Calculated properties

Compound	Symmetry	Functional	Result	experimental value
monoclinic OsTiCaO6	C2	r2SCAN meta-GGA	computed direct gap Eg^dir 0.38 eV; computed energy gap including spin-orbit interaction 0.26 eV	-
SiSe	P42/ncm	r2SCAN+rVV10	computed direct gap Eg^dir 2.06 eV	-
monoclinic sodium hexasulfide	P2_1/c	HSE06 hybrid DFT	computed direct gap Eg^dir 1.38 eV; computed energy gap including spin-orbit interaction 1.38 eV	-
monoclinic lithium ditungstate	C2	r2SCANh	computed direct gap Eg^dir 4.29 eV; computed energy gap including spin-orbit interaction 3.70 eV; mass density 6.21 g/cm³; energy relative to the most stable decomposition products 26 meV/atom	Li2W2O7 (P-1): band gap 4.03 eV (powder, UV-Vis diffuse reflectance)
monoclinic RuBa3O6	C2/m	HSE06 hybrid DFT	computed direct gap Eg^dir 1.26 eV	-
cubic AlNiTiLi	F-43m	r2SCAN meta-GGA	computed direct gap Eg^dir 1.25 eV	-
monoclinic NaYN4H8	Cc	r2SCAN meta-GGA	computed direct gap Eg^dir 3.57 eV	-
monoclinic HfTh2Ca3P6	C2/m	r2SCAN meta-GGA	computed direct gap Eg^dir 0.83 eV; computed energy gap including spin-orbit interaction 0.29 eV	-
SrSnTe2	R-3m	HSE06 hybrid DFT	computed direct gap Eg^dir 1.66 eV; computed energy gap including spin-orbit interaction 1.48 eV; computed Eg^dir (with SOC) 1.48 eV	-
Cu3PtO6	R3	HSE06 hybrid DFT	computed direct gap Eg^dir 0.79 eV	-
tetragonal AgTlI2	I4/mcm	HSE06 hybrid DFT	computed direct gap Eg^dir 2.02 eV; computed energy gap including spin-orbit interaction 1.71 eV; computed Eg^dir (with SOC) 1.71 eV	-
tetragonal NbZrMnK5O5F6	P4	r2SCAN+U+rVV10	computed direct gap Eg^dir 2.62 eV	-